Calculated properties

C$_{6}$H$_{9}$N$_{3}$O$_{2}$ [P2$_{1}$] / rVV10 (remark: doubtful) / b lattice parameter 7.133 Å; vs lab value: a = 5.165, b = 7.232, c = 9.496 Å (single crystal, 5 K, single-crystal X-ray diffraction, on the paper's own axes)
AgBiP2S6 [P-1] / DFT-HSE06 (remark: it relaxed far from the starting structure) / b lattice parameter 7.658 Å / c lattice constant 10.004 Å / interaxial angle alpha 96.68 ° / unit cell parameter beta 88.97 ° / lattice angle γ 97.45 °; vs lab value: a = 6.383, b = 7.144, c = 9.537 Å (single crystal, 298 K, single-crystal X-ray diffraction, on the paper's own axes)